Calculated properties

C₁₄H₁₄S₂ (P2₁/c) / hybrid DFT (HSE06) / calculated E_gap: 4.23 eV
BaMo₀.₉W₀.₁O₄ (I4₁/a), random-alloy phase / hybrid DFT (HSE06) / calculated E_gap: 5.60 eV
Li₂Ba₃V₂O₇Cl₄ (C2/m) / hybrid DFT (HSE06) / calculated E_gap: 4.54 eV
MoW3S7Te (P3m1) / DFT (r2SCAN) / calculated E_gap: 0.35 eV
ordered AgTaSe₂.₅S₀.₅ (Cm), +2% uniaxial deformation along [010], cell otherwise fixed / DFT (PBEsol) / calculated E_gap: 0.00 eV
BaSrIrO₄ (Cmcm) / DFT-LDA / calculated E_gap: 0.00 eV
Cs₂Cu₂Si₈O₁₉ (P2₁/m) / hybrid DFT (HSE06) / calculated E_gap: 4.69 eV
Ba₃Co(CN)₃ (P6₃/m) / hybrid DFT (HSE06) / calculated E_gap: 1.18 eV
I-Cu2WS4 (I-42m) / hybrid DFT (HSE06) / calculated E_gap: 2.34 eV; vs experiment: optical gap = 2.1 eV (roughly, at an unstated temperature, by diffuse reflectance, on a powder)
TlAsTe₂ (R3m) / LAK / calculated E_gap: 0.21 eV; vs experiment: TlAsTe2 (amorphous): optical gap = 0.62 eV (300 K)
Cs2NpO2Cl4 (I4/mmm) / hybrid DFT (HSE06) / calculated E_gap: 3.55 eV
Be2Re (P63/mmc), (10-10) surface, 3.8 Å film / hybrid DFT (HSE06) / calculated E_gap: 0.00 eV
Ti₂TaOs (P4/mmm) / LAK / calculated E_gap: 0.00 eV
BeCd₅S₄Se₂ (Cm) / hybrid DFT (HSE06) / calculated E_gap: 2.09 eV
TiIrAuZn (P4mm) / DFT (r2SCAN) / calculated E_gap: 0.00 eV
LiScS₂ (R3̄m) / hybrid DFT (HSE06) / calculated E_gap: 2.48 eV
AlSeCl (Pmmn), at a pressure of 1 GPa / HSE06+D3 (remark: doubtful: two programs disagree under rev-vdW-DF2) / calculated E_gap: 2.05 eV
ZrWMo₂S₈ (P6̄m2) / HSE06+D3(BJ) / calculated E_gap: 0.00 eV
Na4CuAgAs2 (C2/m) / hybrid DFT (HSE06) / calculated E_gap: 1.32 eV
Mg2Zn3S5 (Imm2) / hybrid DFT (HSE06) / calculated E_gap: 3.70 eV
ordered TiNiSi₀.₅Ge₀.₅ (P2₁/m), at a pressure of 8 GPa / SG4 / calculated E_gap: 0.00 eV
Si (P2₁/m), at a pressure of 2 GPa / hybrid DFT (HSE06) / calculated E_gap: 0.80 eV; vs experiment: Si (diamond, Fd-3m) at ambient pressure: band gap = 1.11 eV (298 K)
NdVO₄ (I4₁/amd) / HSE06+D3 (remark: 4f levels left out) / calculated E_gap: 4.63 eV; vs experiment: optical gap = 3.72 eV (zircon, single crystal, 298 K, UV-vis absorption)
MgPt5Au2 (I4/mmm) / hybrid DFT (HSE06) / calculated E_gap: 0.00 eV